Formula, Symmetry, System, Method, Remark, Result, experiment
Ag₂BeSiTe₄, #82, -, HSE06 with spin–orbit coupling, -, intrinsic thermopower at 900 K with a scattering rate proportional to the density of states 101 μV K⁻¹, -
Ta₅VPdAu, #25, 1/1 SL, LDA, -, "near-Fermi-level density of states (DOS, window half-width ≈ 0.4 eV) 1.158 states/eV per atom; largest on-site spin moment 0.000 μ_B", -
LaNpN3, Imma, -, r2SCAN, -, Np 5f electron count per atom (filled states) 3.8; Np 5f-band center vs. VBM (occupied states) -1.51 eV; N 2p electron count per atom (filled states) 3.7; N 2p-band center vs. VBM (occupied states) -2.38 eV, -
Sr₃Au₄In, #71, -, r2SCAN, -, N_4d(E_F) of Sr in states/(eV·Sr atom) 0.49; N_5d(E_F) of Au in states/(eV·Au atom) 0.048; N_5s(E_F) of In in states/(eV·In atom) 0.074; N_5p(E_F) of In in states/(eV·In atom) 0.67, -
hureaulite-type Co₅(HPO₄)₂(PO₄)₂·4H₂O, -, -, r²SCAN+U, -, E_form -1.72 eV per atom, -
C₁₆H₄Cl₄N₄, #2, under 6 GPa pressure, HSE06+D3, -, unit-cell parameter a 5.403 Å; b-axis length 6.076 Å; lattice constant c 9.230 Å; crystallographic density D_x 2.279 g cm⁻³; average nearest-neighbor distance 1.308 Å; minimum first-shell distance around H 1.076 Å, -
Tl₃S₅, #2, -, r²SCAN+rVV10, -, ⟨V_Bader⟩(Tl) 29.6 Å^3; ⟨V_Bader⟩(S) 24.4 Å^3, -
WSeS, P-3m1, -, r²SCAN+rVV10 shifted to the HSE06 gap, -, theoretical excess of the optical onset over the energy gap 0.72 eV; optical absorption edge at 10 μm⁻¹ (direct transitions only) 2.28 eV; direct optical absorption coefficient α at λ = 589 nm 0.00 per μm; maximum theoretical PV efficiency for a 0.5-micrometer-thick absorber (direct absorption only) 11.9 %, -
β-SrBr2, Fm-3m, -, PET-OMAD-S (machine-learned potential), -, "minimum optical phonon frequency ω_min at the Γ point (imaginary modes negative) 104.5 cm-1; lattice thermal conductivity (κ_xx + κ_yy + κ_zz)/3 at 300 K 1.333 W/(m·K); κ_l,avg (300 K, no isotope scattering) 1.335 W/(m·K)", -
Pd₅Zn₄In, #123, -, r2SCAN, elastically unstable, crystallographic density D_x 10.3 g cm⁻³, -
Fe₃Al₅, #123, -, r2SCAN, -, Fe–Al nearest-neighbor distance 2.44 Å, -
chromium diselenide (CrSe₂), #160, -, r²SCAN+rVV10, -, theoretical direct band gap 0.58 eV, "CrSe2 (1H (trigonal prismatic) monolayer, P63/mmc): band gap 0.75 eV (monolayer, film, nanostructure, scanning tunneling spectroscopy)"
iron oxyfluoride (FeOF), #62, -, r²SCAN+U, -, B/G 2.69; speed of longitudinal sound waves 6.09 km/s; transverse sound velocity 3.04 km/s; mean sound velocity v_m 3.41 km/s; Debye temperature (Θ_D) 443 K; theoretical minimum κ_L 1.3 W/(m·K), -
Pr2B5, C2/c, -, r2SCAN, -, N(E_F) 0.26 per eV per atom, -
Sc₂MnZnC, #123, -, r2SCAN, -, worst-axis ρ_0λ 19.7 ×10⁻¹⁶ Ω m², -
Ba₂Pt₄InAs₃, #115, -, r2SCAN, -, interband part of Im ε(ω) at a photon energy of 3 eV 8.5; interband part of Im ε(ω) at a photon energy of 5 eV 7.1, -
CaMg₃Bi₃, #148, -, r²SCAN+rVV10, -, Mg–Bi nearest-neighbor distance 2.90 Å; Ca–Bi nearest-neighbor distance 3.25 Å, -
"C54-TiSi₂(010)//Si(001) interface, Ni on Ti site", -, at a coverage of 0.67 × 10¹⁴ atoms cm⁻², r2SCAN, another sort of site lies lower; the contact is strongly strained; an idealized interface; this method failed its lab check, interface segregation energy relative to bulk C54-TiSi₂ -1.39 eV, -
Ca2Pd4Al3, Cmce, -, r2SCAN, -, Pd–Al nearest-neighbor distance 2.52 Å; Ca–Pd nearest-neighbor distance 2.97 Å, -
Sc₆SiS₄, #63, -, r2SCAN, -, crystallographic density D_x 3.45 g cm⁻³; decomposition energy (negative if stable) 18 meV atom⁻¹; E_coh per atom 5.42 eV per atom; DOS at E_F 0.55 per eV per atom, -
La₅RuPb₃, #193, -, r2SCAN, -, E_form -0.67 eV per atom, -
Cu2ZnSiS4, Pc, electrons, HSE06 with spin–orbit coupling, -, Seebeck coefficient S at T = 300 K and doping concentration 1e+18 cm⁻³ -315 μV K⁻¹; Seebeck coefficient S at T = 300 K and doping concentration 1e+19 cm⁻³ -141 μV K⁻¹; Seebeck coefficient S at T = 300 K and doping concentration 1e+20 cm⁻³ -94 μV K⁻¹; Seebeck coefficient S at T = 300 K and doping concentration 1e+21 cm⁻³ -44 μV K⁻¹, -
Zr2Ti2GaC3, P63/mmc, -, r2SCAN, "metallic, and in good metals electrons carry most of the heat", B/G 1.29; speed of longitudinal sound waves 7.71 km/s; transverse sound velocity 4.76 km/s; mean sound velocity v_m 5.26 km/s; Debye temperature (Θ_D) 656 K; theoretical minimum κ_L 1.7 W/(m·K), -
diopside (CaMgSi2O6), C2/c, -, r2SCAN, -, band gap pressure coefficient 61.8 meV/GPa; theoretical slope of E_g versus the natural logarithm of volume -6.92 eV; theoretical dE_g^dir/d ln V -6.92 eV; K 112 GPa, "bulk modulus 113 GPa (clinopyroxene, elasticity measurement)"